Calculated properties

At the DFT-r2SCAN level, Nb2Ni [Fmmm, orthorhombic] (remark: without LO-TO splitting) shows a highest optical phonon frequency at Γ of 233 1/cm.
According to r²SCAN+rVV10, Ag(XeF2)2(PF6) [I4/mcm] has an E_hull of 0.0 meV/atom, an energy of cohesion of 2.85 eV/atom, a theoretical density of 4.60 g/cm^3 and a ΔEf with SOC of -1.745 eV/atom.
At the DFT-r2SCAN level, La2MgCu3Ge4 [P-4m2, tetragonal] shows a Re εr at 633 nm wavelength of 2.3 and an ε″(633 nm) of 20.
At the DFT-r2SCAN level, CeScSi-type GdTiGe shows a reflectance dip wavelength of 430 nm and a R at the reflectance dip of 39 %.
According to DFT-r2SCAN, the 121Sb Mössbauer spectrum of Ca3Au4Sb2 [C2/m] has a δIS (Sb, rel. to InSb) of 1.16 mm/s, a Sb quadrupole coupling constant of 8.37 mm/s, a Vzz(Sb) of -19.1 ×10²¹ V/m² and an asymmetry parameter of the electric field gradient at Sb of 0.38.
At the r²SCAN+rVV10 level, amorphous Bi61Al32Ta7 oxide (remark: a learned potential made the glass; this method failed its lab check; its conductivities tend to be low) shows a thermal conductivity (Allen-Feldman, 300 K) of 0.550 W m-1 K-1 and a heat diffusivity at room temperature of 0.266 mm²/s.
At the r²SCAN+rVV10 level, Ca4Al2(CO3)(OH)12·5H2O [P1, triclinic] shows a mean atomic volume of 8.4 A^3/atom. As measured, Ca4Al2(CO3)(OH)12·5H2O (P1) has a volume of 8.84 Å³/atom (diffraction).
According to r²SCAN + spin-orbit coupling, AgInTe2 (silver indium telluride) [Pna21, orthorhombic] (remark: The undoped crystal's own electrons and holes change the coefficient by 10 μV/K or more up to 10¹⁸ per cm³ at 600 K and up to 10¹⁹ at 900 K, and the second set's often at heavier doping and lower temperature too. Those values, of which some even have their sign reversed, hang on the gap, and on giving electrons and holes the same relaxation time. r2SCAN usually makes a gap too narrow. HSE06 gives these bands a gap of 0.85 eV) has a ni(300 K) of 1.8e+14 per cm³, a ni(600 K) of 7.1e+16 per cm³ and a ni(900 K) of 7.3e+17 per cm³.
At the DFT-r2SCAN level, MgZn2BeO4 [I-42m] (at 600 K) shows a lattice thermal conductivity along the a axis within a single 100 nm grain of 9.3 W m-1 K-1, an intragrain lattice thermal conductivity along b for a grain size of 100 nm of 9.3 W m-1 K-1 and a phonon thermal conductivity in the c direction inside one 100 nm grain of 7.1 W m-1 K-1.
According to DFT-r2SCAN, IrCuZnGa [I-4m2] (remark: metallic, and in good metals electrons carry most of the heat) has a Pugh ratio (K/G) of 3.10, a longitudinal acoustic velocity of 4.66 km s⁻¹, a shear-wave speed cs of 2.21 km s⁻¹, a Debye sound velocity vD of 2.49 km s⁻¹, a Debye temperature of 313 K and a minimum lattice thermal conductivity of 0.90 W m-1 K-1.
At the DFT-PBEsol level, a ruthenium dopant on an aluminum site (RuAl) in rhombohedral perovskite lanthanum aluminate (1 in 8) shows a ΔE_sub of 6.73 eV.
According to DFT-r2SCAN, HfNb3C4 [Cmmm, orthorhombic] has an E_f of -0.76 eV/atom.
At the DFT-HSE06 level, Ag2FeSn3Se8 [R-3m, rhombohedral] shows a computed Eg (direct) of 0.32 eV.
According to r²SCAN+rVV10, GeSbSe4 [R-3m] has an E_f of -0.13 eV/atom.
According to DFT-r2SCAN, MgAl6O10 [Cm, monoclinic] has a Pugh ratio (K/G) of 1.84, a longitudinal acoustic velocity of 9.92 km s⁻¹, a shear-wave speed cs of 5.57 km s⁻¹, a Debye sound velocity vD of 6.19 km s⁻¹, a Debye temperature of 876 K and a minimum lattice thermal conductivity of 2.6 W m-1 K-1.
According to DFT-HSE06, Li2BeSnSe4 [I-4, tetragonal] (at 1 GPa) has an electron effective mass of 0.34 m_e.
According to r²SCAN + spin-orbit coupling, VSeI [I-4m2, tetragonal] has an orbital moment of V for a-axis magnetisation of -0.005 μB and an orbital moment of I for a-axis magnetisation of 0.000 μB.
According to DFT-r2SCAN, CaLa2PdO6 [P21/c, monoclinic] has an E_f of -2.73 eV/atom.
At the DFT-PBEsol level, NbRuFeIn [F-43m, cubic] shows a min. optical phonon freq. at Γ (imag. as negative) of 173.2 1/cm.
At the PET-OMAD-S (machine-learned potential) level, a (100) slab of BaPt2AsSb [P21/m, monoclinic] (9.4 Å film) shows a surface energy of 0.65 J/m^2.
According to DFT-r2SCAN, ZnHf4N3 [P63/mmc] has a theoretical density of 12.62 g/cm^3, an energy above the lowest-energy combination of other phases of 60 meV/atom, an energy of cohesion of 6.68 eV/atom and an electronic DOS g(EF) of 0.32 per eV per atom.
At the r²SCAN+U level, Ba2CaCuGa2F14 [C2/c, monoclinic] shows a computed bandgap of 3.45 eV.
At the ωB97X level, YScGaN3 [P3m1, trigonal] (+1% uniaxial strain along [1-100]) shows a computed bandgap of 6.43 eV.
At the r²SCAN + spin-orbit coupling level, electrons in Cs2UO2Cl4 [C2/m] (remark: The electrons are so heavy that they may hop rather than move in bands, which the calculation assumes) shows a maximum power factor per unit relaxation time (PF/τ) at room temperature of 1.1 ×10¹⁰ W/(m K² s), a maximum power factor per unit relaxation time (PF/τ) at 600 K of 0.63 ×10¹⁰ W/(m K² s) and a maximum power factor per unit relaxation time (PF/τ) at 900 K of 0.47 ×10¹⁰ W/(m K² s).
At the r²SCAN+rVV10 level, CsCdNpSe3 [Cmcm, orthorhombic] shows a closest Cd–Se contact distance of 2.60 Å, a closest Np–Se contact distance of 2.97 Å and a closest Cs–Se contact distance of 3.60 Å.
At the r²SCAN+rVV10 level, Ba2YAlSe5 [P-1] shows a shear modulus of 22.3 GPa, a modulus of elasticity in tension of 56.0 GPa, a Poisson's coefficient ν of 0.25, a theoretical density of 4.97 g/cm^3, a B of 37.8 GPa and a universal anisotropy of 0.32.
At the r²SCAN+rVV10 level, Sr2Nb5O9(001) grown on cubic cadmium sulfide (100) shows a minimum distance across the interface d_min of 2.30 Å and an interfacial dipole of -2.85 eV.
According to r²SCAN+rVV10, Bi6SiTe10 [R-3m] has a Pugh ratio (K/G) of 1.54, a longitudinal acoustic velocity of 2.79 km s⁻¹, a shear-wave speed cs of 1.64 km s⁻¹, a Debye sound velocity vD of 1.82 km s⁻¹, a Debye temperature of 168 K and a minimum lattice thermal conductivity of 0.32 W m-1 K-1.
According to r²SCAN+rVV10 and r²SCAN, AgGaTeSe [Cc, monoclinic] (remark: signs depend on the cell's orientation) has a piezoelectric matrix element d11 (strain-charge form) of -1.9 pC/N, a piezoelectric matrix element d12 (strain-charge form) of 1.4 pC/N, a piezoelectric matrix element d13 (strain-charge form) of 1.1 pC/N, a piezoelectric matrix element d15 (strain-charge form) of -8.9 pC/N, a piezoelectric matrix element d24 (strain-charge form) of 7.4 pC/N and a piezoelectric matrix element d26 (strain-charge form) of 3.7 pC/N.
At the SevenNet-l3i5 (machine-learned potential) level, Y2ScNiCu2Al3 [Amm2, orthorhombic] shows a Voigt–Reuss–Hill shear modulus of 27.68 GPa, an isotropic Young's modulus in the Voigt–Reuss–Hill (VRH) scheme of 74.97 GPa, a Poisson's ratio (Hill) of 0.354, a longitudinal wave velocity of the polycrystalline aggregate of 4.945 km s⁻¹, a polycrystalline transverse sound velocity of 2.351 km s⁻¹ and a Debye temperature from elastic wave velocities of 300.3 K.
According to DFT-r2SCAN, BaCu2(AsO4)2 [P21/c, monoclinic] has a largest magnetic moment from the spin density integrated over an atomic sphere of 0.69 μB and a relative energy of the lowest-lying non-altermagnetic spin structure (lowest altermagnet taken as zero) of -5.9 meV per magnetic atom.
At the PET-MAD-S 1.6 (machine-learned potential) level, Mg2LaRh [Cmcm, orthorhombic] shows a min. optical phonon freq. at Γ (imag. as negative) of 62.29 1/cm.